Computed values

monoclinic Pd₅B₂(100) on a hexagonal MoSe₂(0001) substrate by r2SCAN+rVV10 → shortest distance across the interface 2.50 Å, interface dipole barrier 0.21 eV
RuPtAl₂ (P4/mmm, no. 123) by DFT (r2SCAN) → DOS at the Fermi level (SOC included) 0.20 per eV per atom, E_coh (SOC) 5.57 eV per atom
dilead molybdate (Pb₂MoO₅) (C2/m, no. 12) by G0W0 with spin-orbit coupling → calculated Eg 4.35 eV [experimental value: band gap 4.25 eV (single crystal, optical absorption edge)]
PbPo (P63/mmc) by HSE06 with spin-orbit coupling → HSE06+SOC band gap 0.00 eV, signed inversion gap at the HSE06 level (positive if normal, negative if inverted) -2.22 eV, HSE06 topologically non-trivial gap 0.00 eV
diamond cubic silicon, pair made of substitutional Sn and substitutional Al by hybrid DFT (HSE06) (remark: Al_Si–Sn_Si(+1) may not be converged; Al_Si–Sn_Si(0) may not be converged; at or just beyond a band edge in HSE06) → (+/0) CTL above the VBM -0.04 eV, (+/0) CTL below the CBM 1.18 eV
interface between Ir(111) and LiYF₄(112) (scheelite type) by r2SCAN+rVV10 (remark: this method failed a lab check: a work of adhesion's change between two substrates) → reversible work per unit area to separate the interface into two free surfaces 0.55 J/m2, work of adhesion (capped at twice the metal surface energy) 0.55 J/m2, contact angle θ 144 °
Ba₄GeSiS₈ (Pmc2₁, no. 26) by r2SCAN and r2SCAN+rVV10 → refractive index na (E ∥ a) 2.237, index of refraction for b-polarized light 2.152, n (E ∥ c) 2.222
C₂H₁₀MgN₈O₄ (P2₁/c, no. 14) by r2SCAN+rVV10 → m*h,∥c 2.4 m0, effective hole mass mh along the reciprocal axis a* 39 m0
CaV4O8 (Cm) by r2SCAN+U (remark: has imaginary modes) → wavenumber of the most imaginary phonon mode -33 cm^-1, upper limit of the phonon spectrum 729 cm^-1, frequency of the highest longitudinal optical (LO) mode at the Γ point 722 cm^-1
Y3FeGa3Ge2 (P-62m), (11-20) surface, ending in Ga over 2 Y and, on the other side, ending in 2 Ga over FeGe2 by DFT (r2SCAN) → mean specific surface energy 1.17 J/m2, directionally averaged mean tensile surface stress f 0.5 N/m
VNi5Cu2 (I4/mmm) by DFT (r2SCAN) → compression modulus 213 GPa
Mg₂Ni₃Ga (R3̄m, no. 166) by DFT (r2SCAN) → ωp 3.82 eV, vF,rms 4.55 ×10⁵ m/s, bulk resistivity × electron mean free path 15.8 ×10⁻¹⁶ Ω m², ωp,min 3.21 eV, ħω_p (max) 4.82 eV, product of bulk resistivity and mean free path (ρ0λ) along the optimal axis 10.2 ×10⁻¹⁶ Ω m²
chalcopyrite CdSiSb₂, Sb-on-Si antisite, at the defect's most favorable μ limit by r2SCAN+rVV10 with HSE06 band edges (remark: further charges may be stable) → formation energy at the VBM for charge state +1 0.14 eV, formation energy at the VBM for charge state 0 0.92 eV, formation energy at the VBM for charge state -1 1.64 eV, formation energy at the VBM for charge state -2 2.92 eV, formation energy at the VBM for charge state -3 4.20 eV
hexagonal gallium telluride by r2SCAN+D3(BJ) → lowest zone-centre optic mode frequency (negative when imaginary) 16.35 cm^-1
TaW3 (Immm), Ta 4f core level, reference: tantalum, in space group 229 by DFT (r2SCAN) → XPS binding energy referenced to EF 22.06 eV, chemical shift of the core level 0.46 eV, initial-state contribution to the core-level shift 0.18 eV, screening contribution to the core-level shift 0.29 eV
CrFeNi₂ (P4/mmm, no. 123) by DFT (r2SCAN) → g(EF) 0.58 per eV per atom